Computed values

At the r²SCAN level, MgHgSi$_{2}$As$_{4}$ [I$\bar{4}$] shows a lowest optical phonon frequency at Γ (imaginary shown as negative) of 47.84 cm-1, a mean linear expansion coefficient α at 300 K of 5.703 ppm/K, a thermodynamic Grüneisen parameter γ$_{th}$ at 300 K of 0.731, a C$_{P}$(T = 300 K) of 180.40 J/(mol K) and a S(298.15 K) of 255.52 J/(mol K). According to PET-OMAD-S (machine-learned potential), intermetallic W$_{2}$IrNi [P4/mmm] has a lowest optical phonon frequency at Γ (imaginary shown as negative) of 112.0 cm-1, a mean linear expansion coefficient α at 300 K of 7.059 ppm/K, a thermodynamic Grüneisen parameter γ$_{th}$ at 300 K of 2.187, a C$_{P}$(T = 300 K) of 96.80 J/(mol K) and a S(298.15 K) of 140.56 J/(mol K). According to GGA-PBEsol, BaAs$_{2}$Sb [C2/m] has a lowest optical phonon frequency at Γ (imaginary shown as negative) of 28.55 cm-1, a mean linear expansion coefficient α at 300 K of 14.93 ppm/K, a thermodynamic Grüneisen parameter γ$_{th}$ at 300 K of 1.140, a C$_{P}$(T = 300 K) of 98.20 J/(mol K) and a S(298.15 K) of 178.40 J/(mol K). At the r²SCAN level, magnesium sulfide (MgS) [P6$_{3}$mc] (input structure in space group P63mc) shows a lowest optical phonon frequency at Γ (imaginary shown as negative) of 47.52 cm-1, a mean linear expansion coefficient α at 300 K of 5.016 ppm/K, a linear thermal expansion coefficient perpendicular to the c axis at 300 K of 4.903 ppm/K, a CTE ∥ c at 300 K of 5.241 ppm/K, a thermodynamic Grüneisen parameter γ$_{th}$ at 300 K of 0.572 and a C$_{P}$(T = 300 K) of 43.70 J/(mol K). In experiments on MgS (Fm-3m), the heat capacity is 45.6 J/(mol K) (298.15 K, evaluated compilation). In experiments on MgS (cubic, Fm-3m), the linear thermal expansion coefficient is 14.6 10⁻⁶/K. At the GGA-PBEsol level, magnesium silicide (MgSi$_{2}$) [R$\bar{3}$m] shows a lowest optical phonon frequency at Γ (imaginary shown as negative) of 173.7 cm-1, a mean linear expansion coefficient α at 300 K of 13.57 ppm/K, a linear thermal expansion coefficient perpendicular to the c axis at 300 K of 6.663 ppm/K, a CTE ∥ c at 300 K of 27.40 ppm/K, a thermodynamic Grüneisen parameter γ$_{th}$ at 300 K of 1.400 and a C$_{P}$(T = 300 K) of 67.38 J/(mol K). According to GGA-PBEsol, intermetallic Li$_{2}$PdGa [F$\bar{4}$3m] has a lowest optical phonon frequency at Γ (imaginary shown as negative) of 159.4 cm-1, a mean linear expansion coefficient α at 300 K of 18.21 ppm/K, a thermodynamic Grüneisen parameter γ$_{th}$ at 300 K of 1.556, a C$_{P}$(T = 300 K) of 90.64 J/(mol K) and a S(298.15 K) of 112.00 J/(mol K). According to GGA-PBEsol, La$_{2}$O$_{2}$Te [I4/mmm] has a lowest optical phonon frequency at Γ (imaginary shown as negative) of 76.38 cm-1, a mean linear expansion coefficient α at 300 K of 11.12 ppm/K, a linear thermal expansion coefficient perpendicular to the c axis at 300 K of 11.05 ppm/K, a CTE ∥ c at 300 K of 11.25 ppm/K, a thermodynamic Grüneisen parameter γ$_{th}$ at 300 K of 1.416 and a C$_{P}$(T = 300 K) of 112.60 J/(mol K). At the GGA-PBEsol level, intermetallic TiTaAl$_{2}$ [Cmmm] shows a lowest optical phonon frequency at Γ (imaginary shown as negative) of 124.9 cm-1, a mean linear expansion coefficient α at 300 K of 7.921 ppm/K, a thermodynamic Grüneisen parameter γ$_{th}$ at 300 K of 1.450, a C$_{P}$(T = 300 K) of 92.32 J/(mol K) and a S(298.15 K) of 107.40 J/(mol K). At the GGA-PBEsol level, In3Pb [Pm-3m] shows a lowest optical phonon frequency at Γ (imaginary shown as negative) of 42.07 cm-1, a mean linear expansion coefficient α at 300 K of 25.40 ppm/K, a thermodynamic Grüneisen parameter γ$_{th}$ at 300 K of 2.169, a C$_{P}$(T = 300 K) of 105.16 J/(mol K) and a S(298.15 K) of 234.56 J/(mol K). At the r²SCAN level, copper zirconium antimonide (CuZr$_{2}$Sb$_{3}$) [P$\bar{4}$m2] shows a lowest optical phonon frequency at Γ (imaginary shown as negative) of 67.36 cm-1, a mean linear expansion coefficient α at 300 K of 11.63 ppm/K, a thermodynamic Grüneisen parameter γ$_{th}$ at 300 K of 1.848, a C$_{P}$(T = 300 K) of 149.40 J/(mol K) and a S(298.15 K) of 234.30 J/(mol K). At the r²SCAN level, IrAsTe [P2$_{1}$3] shows a lowest optical phonon frequency at Γ (imaginary shown as negative) of 104.7 cm-1, a mean linear expansion coefficient α at 300 K of 6.301 ppm/K, a thermodynamic Grüneisen parameter γ$_{th}$ at 300 K of 1.485, a C$_{P}$(T = 300 K) of 70.68 J/(mol K) and a S(298.15 K) of 92.97 J/(mol K). According to r²SCAN, yttrium zirconium boride (YZrB$_{4}$) [P6/mmm] has a lowest optical phonon frequency at Γ (imaginary shown as negative) of 192.8 cm-1, a mean linear expansion coefficient α at 300 K of 5.514 ppm/K, a linear thermal expansion coefficient perpendicular to the c axis at 300 K of 4.944 ppm/K, a CTE ∥ c at 300 K of 6.654 ppm/K, a thermodynamic Grüneisen parameter γ$_{th}$ at 300 K of 1.312 and a C$_{P}$(T = 300 K) of 102.96 J/(mol K). According to PET-OMAD-S (machine-learned potential), HfRuIrAl [F-43m] has a lowest optical phonon frequency at Γ (imaginary shown as negative) of 172.1 cm-1, a mean linear expansion coefficient α at 300 K of 6.599 ppm/K, a thermodynamic Grüneisen parameter γ$_{th}$ at 300 K of 1.695, a C$_{P}$(T = 300 K) of 93.16 J/(mol K) and a S(298.15 K) of 118.16 J/(mol K). At the r²SCAN level, Pt2Al [Fm-3m] shows a lowest optical phonon frequency at Γ (imaginary shown as negative) of 159.9 cm-1, a mean linear expansion coefficient α at 300 K of 8.126 ppm/K, a thermodynamic Grüneisen parameter γ$_{th}$ at 300 K of 1.952, a C$_{P}$(T = 300 K) of 69.90 J/(mol K) and a S(298.15 K) of 98.58 J/(mol K). At the GGA-PBEsol level, TaAs [I41md] (at 4 GPa) shows a lowest optical phonon frequency at Γ (imaginary shown as negative) of 128.5 cm-1, a mean linear expansion coefficient α at 300 K of 5.511 ppm/K, a thermodynamic Grüneisen parameter γ$_{th}$ at 300 K of 1.493, a C$_{P}$(T = 300 K) of 46.44 J/(mol K) and a S(298.15 K) of 58.84 J/(mol K). According to PET-OMAD-S (machine-learned potential), hafnium zirconium aluminum carbide (Hf$_{2}$ZrAlC$_{4}$) [Pmmm] has a lowest optical phonon frequency at Γ (imaginary shown as negative) of 114.9 cm-1, a mean linear expansion coefficient α at 300 K of 7.657 ppm/K, a thermodynamic Grüneisen parameter γ$_{th}$ at 300 K of 1.885, a C$_{P}$(T = 300 K) of 155.28 J/(mol K) and a S(298.15 K) of 155.52 J/(mol K).